Formula, Symmetry, System, Functional, Remark, Result, measured
AlCuAg2Te4, No. 82, -, r2SCAN+rVV10, -, number of electrons in occupied 4d states per Ag atom 9.8; occupied Ag 4d band centre relative to EF -4.14 eV; number of electrons in occupied 3d states per Cu atom 9.7; occupied Cu 3d band centre relative to EF -2.57 eV; number of electrons in occupied 3p states per Al atom 1.9; number of electrons in occupied 5s states per Te atom 1.8, -
HgLiPS4, No. 82, -, DFT-r2SCAN, -, EFG tensor eigenvalue Vzz for S 17.6 ×10²¹ V/m²; EFG asymmetry (S) 0.65; modulus of the sulfur nuclear quadrupole coupling e²Qq/h 29.6 MHz; S NQR frequency ν_NQR (highest line) 15.8 MHz, -
dihafnium silicide, No. 140, -, DFT-r2SCAN, -, cell volume per atom 18 A^3/atom, -
CdPb4TeSe4, No. 87, -, GFN1-xTB (tight binding), -, cell volume per atom 27 A^3/atom, -
BiAu2Sb2, No. 166, -, r2SCAN+rVV10, -, volume-normalized absorption cross section of a small nanosphere in water (400–700 nm) 15 μm²/μm³; volume-normalized absorption cross section of a small nanosphere in water (700–1350 nm) 4.6 μm²/μm³, -
bismuth oxyfluoride (001)/cubic cadmium selenide (100), -, -, r2SCAN+rVV10, -, work of separation 0.454 J/m2; smallest cross-interface atomic separation 2.35 Å; interface dipole Δ -0.615 eV, -
Bi3Mg3La, No. 148, "Al-on-Mg substitution, at the chemical potential limit most favorable to the defect", r2SCAN+rVV10 with HSE06 band edges, further charges may be stable, formation energy with the Fermi level at midgap 0.68 eV, -
PuFeKS3, No. 11, -, r2SCAN+rVV10, -, number of electrons in occupied 3p states per K atom 6.0; mean energy of the filled potassium 3p states measured from the valence band edge -14.26 eV; number of electrons in occupied 3d states per Fe atom 6.4; mean energy of the filled iron 3d states measured from the valence band edge -3.49 eV; number of electrons in occupied 6d states per Pu atom 2.1; number of electrons in occupied 5f states per Pu atom 5.3, -
Pd5LaSb, No. 148, -, DFT-r2SCAN, -, shortest Pd–Sb bond length 2.56 Å; nearest-neighbour spacing d(Pd–Pd) 2.70 Å; shortest La–Pd bond length 3.10 Å, -
Ga2CoNb, No. 123, -, r2SCAN+rVV10, -, magnetic moment per atom 0.2 μB per atom, -
L12 Ru3Nb, -, -, DFT-r2SCAN, -, electron-phonon interaction constant λel-ph 0.81; share of the total EPC constant due to the three lowest-frequency phonon branches 34 %; SC transition temperature (Tc) 7.6 K; anisotropic Tc 8.2 K; Tc (McMillan) 7.8 K; Allen-Dynes superconducting critical temperature 8.1 K, "superconducting temperature 16 K (cubic, synthesised at 10 GPa, 1350 C)"
CoMgAc2O6, No. 225, -, r2SCAN+U, -, E_above_hull 0.0 meV/atom; density ρ 8.78 g/cc; energy of formation including the spin-orbit interaction -2.877 eV atom⁻¹, -
MoSr2O4, No. 61, -, r2SCAN+U, -, average Bader volume of Sr 16.9 Å³; average Bader volume of Mo 10.1 Å³; average Bader volume of O 14.4 Å³, -
GaCoZr, No. 189, -, DFT-r2SCAN, -, N(EF) 0.46 per eV per atom, -
SnLaO, No. 129, -, DFT-PBEsol, -, mean density of states in a window of roughly ±0.2 eV centred on EF 0.233 states/eV per atom; ħω_p (directional average) 4.448 eV; in-plane Drude plasma frequency 5.386 eV; unscreened plasma frequency along c 1.160 eV; direction-averaged ρλ 24.23 10⁻¹⁶ Ω m²; product of resistivity and electron mean free path in the ab plane 17.07 10⁻¹⁶ Ω m², -
Sr3BaF8, No. 221, "Sr interstitial, at the chemical potential limit most favorable to the defect", r2SCAN with HSE06 band edges, -, formation energy with the Fermi level at midgap -2.62 eV, -
ScO2, C2/m, holes, r2SCAN with spin–orbit coupling, -, (S²σ/τ)_max at T = 300 K 20 ×10¹⁰ W/(m K² s); (S²σ/τ)_max at T = 600 K 44 ×10¹⁰ W/(m K² s); (S²σ/τ)_max at T = 900 K 61 ×10¹⁰ W/(m K² s), -
manganese sulfite, No. 148, -, r2SCAN+U, -, stiffness coefficient c11 103 GPa; stiffness coefficient c12 50.5 GPa; stiffness coefficient c13 50.2 GPa; stiffness coefficient c33 104 GPa; stiffness coefficient c44 33.5 GPa; stiffness coefficient c14 -12.2 GPa, -
BiRh3Mg3, No. 166, -, DFT-r2SCAN, -, shear modulus 48.9 GPa; Young's modulus (Y) 128 GPa; Poisson coefficient 0.31; density ρ 7.92 g/cc; bulk modulus 110 GPa; A^U 0.32, -
tetragonal potassium hydrogen difluoride, -, F interstitial, DFT-HSE06, -, (+/0) thermodynamic transition level above the valence band edge 1.02 eV; donor ionization energy (+/0) 8.38 eV; acceptor ionization energy (0/−) 3.33 eV; (0/−) thermodynamic transition level below the conduction band edge 6.07 eV, -
Ti2Pt9Al, P4/mmm, -, DFT-r2SCAN, -, shear modulus 109 GPa; Young's modulus (Y) 286 GPa; Poisson coefficient 0.31; density ρ 17.4 g/cc; bulk modulus 254 GPa; A^U 0.29, -
AuF, P21/m, -, r2SCAN+rVV10, -, average Bader volume of Au 17.8 Å³; average Bader volume of F 11.4 Å³, -
Y4AgBiS8, R3m, at 300 K, r2SCAN+rVV10, -, upper cut-off frequency enclosing 50% of the integrated spectral thermal conductivity κ(ω) for 100 nm grains 35 cm⁻¹; upper cut-off frequency enclosing 90% of the integrated spectral thermal conductivity κ(ω) for 100 nm grains 148 cm⁻¹, -
NaCl-type scandium arsenide, -, -, DFT-r2SCAN, -, real part of the dielectric function at 633 nm 8.6; imaginary part of the dielectric function at 633 nm 14, -
Au2Ag2La, No. 12, -, DFT-r2SCAN, -, stiffness coefficient c46 -4.7 GPa, -
PuTm6O12, No. 148, -, DFT-r2SCAN, -, electron eff. mass (ab plane) 30 mₑ; electron effective mass along the c axis 34 mₑ, -
shandite-type In2Ni3Se2, -, -, DFT-r2SCAN, -, maximum phonon energy 42 meV, -
strontium copper oxychloride, No. 139, -, DFT (LDA), -, cell volume per atom 16 A^3/atom, volume 17.63 Å³/atom (diffraction)
Zn2SnRb2Te4, No. 12, -, PET-OMAD-S (machine-learned potential), -, cell volume per atom 33 A^3/atom, -
cubic SnRuMn2, No. 216, "(111) biaxial strain, ε = -0.5%", HISS, -, cell volume per atom 16 A^3/atom, -
AuRbCsAs, No. 40, -, DFT-HSE06, -, calculated smallest valence-to-conduction band separation at the same k-point 1.60 eV; bandgap calculated with spin–orbit coupling (SOC) 1.53 eV; calculated direct band gap with SOC 1.53 eV, -
GaIr3, No. 139, -, DFT-r2SCAN, -, ⟨q_Bader⟩(Ir) -0.30 e; ⟨q_Bader⟩(Ga) 0.90 e, -